* HgPtSe3 (space group R-3, rhombohedral): r2SCAN+rVV10 net moment 0.00 μB/atom
* SrRuNbO6 (space group P-31m): r²SCAN density 4.95 g/cm³, energy above competing phases 19 meV/atom, cohesive energy 5.89 eV/atom
* NiCr2S4 (space group C2/m, monoclinic): r²SCAN (remark: the magnetic order is undecided) largest atomic moment 2.62 μB, magnetisation 0.00 T, lead of parallel spins over the best other order -69 meV per magnetic atom; vs measured: ordered moment 1.57 μB (for Cr, 1.8 K, powder neutron diffraction)
* LiCa2ScSe4 (space group Cmmm, orthorhombic): HSE calculated least direct gap 2.42 eV
* NaCaMn2O5 (space group Pmc2_1, orthorhombic): r²SCAN energy of formation -2.25 eV/atom
* w-BN: B3LYP calculated band gap 7.26 eV; vs measured: BN (phase not stated): band gap 6.4 eV (300 K, indirect)
* PtCd4 (space group Im-3m): r²SCAN density 8.87 g/cm³, cohesive energy 2.26 eV/atom, states at Fermi level 0.228 per eV per atom
* breithauptite (NiSb) (space group P6_3/mmc, hexagonal): MACE-MPA-0 (machine-learned potential) volume 17.7 Å³/atom; vs measured: volume 17.28 Å³/atom (diffraction)
* PbTeF6 (space group Fdd2, orthorhombic): r²SCAN energy of formation -2.38 eV/atom
* SrCa5Se (space group R3m, rhombohedral): r²SCAN density 2.14 g/cm³, cohesive energy 2.69 eV/atom
* LaY2Ge6 (space group Immm, orthorhombic): r²SCAN net moment 0.00 μB/atom
* MnP-type PdSi (space group Pnma): DFT-LDA density of states within about 0.4 eV of the Fermi level 0.283 states/eV per atom
* θ-TaN (space group P-6m2): GGA-PBEsol bulk modulus 365 GPa; vs measured: bulk modulus 369 GPa (powder, synchrotron XRD in a diamond anvil cell to 41 GPa)
* CdS (space group P63/mmc): DFT-LDA (remark: doubtful: it includes the strain energy of another functional's geometry) energy of formation -0.57 eV/atom; vs measured: CdS (P63mc): formation enthalpy -161.9 kJ/mol (single crystal, 298 K)
* Hf2CSn MAX phase (space group P63/mmc): GGA-PBEsol phonon-limited resistivity at 300 K 15.1 μΩ cm
* Sn2(BF4)Cl3 (space group P31m): vdW-DF2 energy of formation -2.13 eV/atom
* VCr2C2 (space group Cmcm): time-dependent r2SCAN main peak of electron energy loss by TDDFT 25.7 eV
* CuScS2 (space group P3m1, trigonal): r2SCAN+rVV10 energy of formation -1.51 eV/atom
* BiSb7Te12 (space group R3m, rhombohedral), (0001)-plane biaxial strain: +2%: HSE (remark: doubtful: the step to a band edge, which was taken from another method's bands, may not hold here) calculated band gap 0.00 eV
* HfTiC2 (space group P4/mmm): GGA-PBE density of states within about 0.2 eV of the Fermi level 0.148 states/eV per atom
* Zr3Nb2Pb3As (space group P6_3/mcm, hexagonal): a learned potential, quasi-harmonic to first order, on a structure that the potential relaxed and DFT didn't mean linear thermal expansion at 300 K by a learned potential 9.3 10⁻⁶/K, mean linear thermal expansion from 300 to 1000 K by a learned potential 9.6 10⁻⁶/K, mean Grüneisen parameter at 300 K by a learned potential 1.84, thermal pressure coefficient at 300 K by a learned potential 3.55 MPa/K, thermal expansion along a at 300 K by a learned potential 8.3 10⁻⁶/K, thermal expansion along b at 300 K by a learned potential 8.3 10⁻⁶/K
* HfTiN2 (space group R3m): GGA-PBEsol elastic constant C13 141.5 GPa, elastic constant C33 339.3 GPa, elastic constant C44 81.43 GPa, Drude plasma energy (mean over directions) 4.509 eV, Drude plasma energy (in the basal plane) 4.534 eV, Drude plasma energy (along c) 4.458 eV
* NaZn4Sb2As (space group R-3m, rhombohedral): r²SCAN volume 23.1 Å³/atom
* Ca2SeS (space group P4/mmm, tetragonal): GGA-PBEsol mean electron mass 0.38 m_e